Q: What does DFT-PBEsol give for neutral antisite vanadium on the Ti sublattice in VTiCrSe4 (P1) (35-atom supercell, elemental reference states) (remark: doubtful: it relaxed to a cell whose proportions differ from the given one's by over 8%)?
A: The formation energy is 1.06 eV.

Task: estimate the r2SCAN + spin-orbit coupling result for Li2Mg2TeO6 (C2/m).
Answer: valence spin splitting 0.00 meV, valence spin splitting coefficient α 0.00 eV Å, conduction spin splitting 0.00 meV and conduction spin splitting coefficient α 0.00 eV Å

Task: estimate the r2SCAN+rVV10 result for BiCeNa2Se4 (P2/m).
Answer: volume 26.9 Å³ per atom

Task: estimate the DFT (r2SCAN) result for TiRuTe (F-43m).
Answer: mean Bader basin volume (Ti) 11.1 Å³, mean Bader basin volume (Ru) 20.4 Å³ and mean Bader basin volume (Te) 25.3 Å³

Task: estimate the DFT (r2SCAN) result for Sc8Ge3PSe4 (R-3m).
Answer: mean interband ε2 from 800 to 2500 nm 9.3

Task: estimate the DFT (r2SCAN) result for CaCuSn2 (Immm).
Answer: volume 23.6 Å³ per atom

Task: estimate the hybrid DFT (HSE06) result for GaLiK2Sb2 (Ibam).
Answer: computed least direct gap 0.96 eV, computed band gap with spin-orbit coupling 0.77 eV and computed least direct gap with spin-orbit coupling 0.79 eV

Q: What does DFT (r2SCAN) give for Bi4Ni4ZrHf2 (I-42m)?
A: The shear modulus is 59.4 GPa, the Young's modulus is 150 GPa, the Poisson ratio is 0.26, the density is 10.8 g/cm³, the hydrostatic bulk modulus is 107 GPa and the universal anisotropy index is 0.02.

Q: What does r2SCAN+rVV10 give for AmRbPS4 (P21/m)?
A: The effective density of valence states at 300 K is 2.8e+20 per cm³, the distance to the next valence band of its spin is 0.05 eV and the distance to the valence top of the other spin is 2.41 eV.

Q: What does DFT (r2SCAN) give for Ba2ZnB2O6 (C2/m)?
A: The binding energy of a hydrogen-like donor is 96.78 meV, the orbital radius of a hydrogen-like donor is 7.1 Å and the static permittivity that screens a point charge is 11.0.

Task: estimate the DFT (r2SCAN) result for a (011) slab of InSeO4H (P-1) (SeO (out of SeO2) termination above O, O (out of SeO2) and InO).
Answer: filled surface states above valence top 0.13 eV and tensile surface stress averaged over directions 0.3 N/m

Q: What does DFT (r2SCAN) give for AlRb5O4 (Pbca)?
A: The bulk modulus is 27 GPa.

Q: What does DFT (r2SCAN) give for PuNp3Na4S8 (R-3m)?
A: The other spins edge below the valence band top is 2.26 eV and the other spins edge above the conduction band bottom is 0.80 eV.

Q: What does DFT (r2SCAN) give for CrW4Nb3 (P4/mmm) (remark: metallic, and in good metals electrons carry most of the heat)?
A: The bulk over shear modulus is 2.71, the longitudinal sound speed is 5.24 km/s, the transverse sound speed is 2.61 km/s, the mean sound speed is 2.93 km/s, the Debye temperature is 345 K and the minimum lattice thermal conductivity is 0.91 W/(m K).

Task: estimate the hybrid DFT (HSE06) result for GaHg2AgTe4 (Pmn21).
Answer: computed band gap 0.66 eV

Q: What does DFT (r2SCAN) give for In2Rh2Mg3 (R-3m)?
A: The formation energy is -0.45 eV per atom.

Task: estimate the DFT (r2SCAN) result for NiTaB2 (Pnma).
Answer: percent change of axes for 1 percent of volume (a) 0.36, percent change of axes for 1 percent of volume (b) 0.31 and percent change of axes for 1 percent of volume (c) 0.33

Q: What does r2SCAN+U give for Sn2MnNiO6 (R-3)?
A: The formation energy is -1.80 eV per atom.

Q: What does DFT (r2SCAN) give for AuRhBa5 (C2/c)?
A: The mean Bader charge (Ba) is 0.73 e, the mean Bader charge (Rh) is -1.94 e and the mean Bader charge (Au) is -1.71 e.

Q: What does hybrid DFT (HSE06) give for FePO4 (ferric phosphate) (Pna21)?
A: The sizes of the largest moments within atomic spheres (Fe) is 3.89 μB and the sizes of the largest moments within atomic spheres (O) is 0.12 μB.
Experiment gives FePO4 (Pnma) an ordered moment of 4.15 μB (for Fe, at 2 K, by neutron diffraction, on a powder).

Task: estimate the r2SCAN+U result for MnPO5H (P-1).
Answer: field gradient Vzz (H) 3.38 ×10²¹ V/m², field gradient's asymmetry (H) 0.15, quadrupole coupling size (H) 0.233 MHz, highest NQR line (H) 0.183 MHz, field gradient Vzz (P) 1.55 ×10²¹ V/m² and field gradient's asymmetry (P) 0.25

Task: estimate the DFT (r2SCAN) result for Ag3InF6 (R-3c).
Answer: hole mass (in the ab plane) 14 m_e and hole mass (along c) 22 m_e

Q: What does r2SCAN+rVV10 give for C10H14N8O4S2 (P21/c)?
A: The nearest neighbours (H–N) is 1.02 Å, the nearest neighbours (H–O) is 1.05 Å, the nearest neighbours (C–H) is 1.09 Å, the nearest neighbours (C–O) is 1.22 Å, the nearest neighbours (C–N) is 1.31 Å and the nearest neighbours (C–S) is 1.74 Å.

Q: What does rSCAN give for Ru2SrGeAs (Fmm2) (Fmm2 ordering) (remark: doubtful: it includes the strain energy of another functional's geometry)?
A: The energy relative to the I4mm order is 0.126 meV/atom.

Task: estimate the hybrid DFT (HSE06) result for TiBr2 (P-3m1).
Answer: computed band gap 2.60 eV

Task: estimate the DFT (r2SCAN) result for RhRuY4 (C2/c).
Answer: shear modulus 20.4 GPa, Young's modulus 55.3 GPa, Poisson ratio 0.35, density 6.15 g/cm³, hydrostatic bulk modulus 62.0 GPa and universal anisotropy index 1.8

Q: What does DFT (r2SCAN) give for Am2ThO6 (P-3m1)?
A: The states at the Fermi level is 0.57 per eV per atom.

Task: estimate the DFT (r2SCAN) result for V2O5 (Pbam).
Answer: strongest infrared line 542 cm-1, strongest infrared line's intensity 6249 km/mol, total infrared intensity 15483 km/mol and highest polar longitudinal frequency 1051 cm-1

Q: What does DFT (r2SCAN) give for In2Sr (P63/mmc)?
A: The quadrupole coupling size (In) is 92.7 MHz and the highest NQR line (In) is 15.5 MHz.

Q: What does a dielectric-dependent hybrid + spin-orbit coupling give for SrHfO3/CaHfO3, coherently strained to (001)-oriented SrHfO3 (remark: this method failed a lab check: barrier for electrons)?
A: The electron barrier from the first layer into the second is 0.214 eV.

Task: estimate the DFT (r2SCAN) result for BaCa2Si3O9 (P-1) (at 300 K).
Answer: frequency below which heat is carried in 100 nm grains (50%) 67 cm-1 and frequency below which heat is carried in 100 nm grains (90%) 224 cm-1

Task: estimate the DFT (r2SCAN) result for the (011) surface of SrGa2Te2Se2 (Cccm).
Answer: surface ionization energy 5.91 eV